First-principles data

Q: What does r2SCAN+rVV10 give for As2AuMn2Na in I4mm, tetragonal?
A: The net magnetic moment μ is 0.0 μB per atom.

Q: What does Boltzmann equation in r2SCAN give for O5Pb2Te in C2/c, monoclinic (temperature: 300)?
A: The average κL at 300 K (BTE, r2SCAN) is 1.48 W/m-K.

As measured, GeTe (distorted rock salt, R3m) has a band gap of 0.6 eV.
Task: estimate the hybrid DFT (HSE06) result for GeTe in P-43m, cubic.
Answer: calculated band gap 0.4 eV

Task: estimate the DFT (r2SCAN) result for Ge4Ni4Sr in I4/m, tetragonal.
Answer: net magnetic moment μ 0.0 μB per atom

In the lab, Ca2N (R-3m) shows a plasma energy of 2.78 eV (Drude-Lorentz fit to reflectivity).
Q: What does DFT (r2SCAN) give for Ca2N in R-3m?
A: The minimum over directions of the r2SCAN phonon-limited resistivity ρ at 300 K is 6.72 uOhm cm, the resistivity ratio of the least conductive to the most conductive direction at the r2SCAN level is 21.24, the phonon-limited resistivity at 77 K from the Ziman formula (r2SCAN) is 0.89 uOhm cm, the temperature coefficient of the phonon-limited resistivity at 300 K in r2SCAN is 0.41 % per K, the electron transport lifetime τtr at 300 K (Drude model, r2SCAN) is 62.5 fs and the ħω_p (r²SCAN) is 2.82 eV.

Q: What does DFT (r2SCAN) give for Pt2Ra3 in R-3m, rhombohedral?
A: The V/N is 44 Å^3/atom.

Q: What does an optimally tuned hybrid (PBE-based) give for Ga2AsP in P3m1?
A: The optimally tuned αSR is 26.6 % and the spread of the Wannier function used for tuning is 3.30 Å².

Task: estimate the r2SCAN+U+rVV10 result for Br6RbVW in P-6m2, hexagonal.
Answer: formation energy -1.1 eV/atom

Task: estimate the HSE06+D3 result for Cl3PS4Sn3 in R3, rhombohedral.
Answer: calculated band gap 3.2 eV

Task: estimate the r2SCAN+rVV10 result for Ge2O6Pt in P42/mnm, tetragonal.
Answer: V/N 10 Å^3/atom

Task: estimate the Tersoff (force field) result for wurtzite ZnO in P63mc (+3.6% biaxial strain in the (0001) plane).
Answer: strain-induced change in total energy 20.81 meV atom⁻¹ and mean in-plane stress σ∥ (positive = tensile) 7.581 GPa

Q: What does DFT-PBEsol give for ordered AlP0.25As0.75 in I-42m, tetragonal?
A: The K0 is 76 GPa.

Task: estimate the PBEsol result for Si: the Si(001) surface with 1 B, 2 P and 1 H added, structure ad3d8c.
Answer: energy relative to the starting structure -2.12 eV

Task: estimate the r2SCAN with spin-orbit coupling in second variation result for Cl6NaTl3V in R-3m, rhombohedral.
Answer: orbital moment mL of the most magnetic atom calculated with r²SCAN -0.024 μ_B

Task: estimate the DFT-PBE result for the (10-10) surface of CsI2In in P-3m1, trigonal (slab thickness = 17.9 Å).
Answer: mean distance to the closest neighbouring atom 3.496 Å, film thickness t from the outermost nuclear positions 15.59 Å and smallest interatomic separation 3.267 Å

In experiments on Na3O4P (P-421c), the cohesive energy is 3550.7 kJ/mol, or 4.6 eV per atom (enthalpy of atomisation at 298.15 K).
Q: What does DFT (r2SCAN) give for Na3O4P in P21/m, monoclinic?
A: The density is 2.57 g cm⁻³ and the atomization energy per atom is 4.60 eV/atom.

Q: What does PW91 give for InTe in Fm-3m (-3% biaxial strain in the (111) plane)?
A: The mean density of states in a window of roughly ±0.2 eV centred on EF is 0.440 states/eV per atom and the mean Fermi velocity ⟨vF⟩ is 10.24 10⁵ m/s.

Q: What does DFT-PBE give for CeScPSe in R3m?
A: The V/N is 23 Å^3/atom.

Task: estimate the DFT-PBEsol result for AsBaNi in Pnma, orthorhombic.
Answer: V/N 23 Å^3/atom

Q: What does DFT-PBE give for SrAl2Si2 in P-3m1?
A: The V/N is 23 Å^3/atom.

Q: What does r2SCAN+rVV10, from the optical spectrum give for Au3Sr2Zn in Pmm2, orthorhombic?
A: The conduction-electron plasma energy is 5.01 eV.

Q: What does DFT (r2SCAN) give for O3PbTl4 in R3m, rhombohedral?
A: The density is 9.49 g cm⁻³.

Task: estimate the PET-OMat-S (machine-learned potential) result for Re2TaTi in P4mm, tetragonal.
Answer: V/N 16 Å^3/atom

When B2Mo (hexagonal, P6/mmm) at ambient pressure is measured, the band gap is 0 eV (metallic, no gap).
Q: What does DFT (r2SCAN) give for α-B2Mo (at 20 gigapascals)?
A: The calculated band gap is 0.0 eV.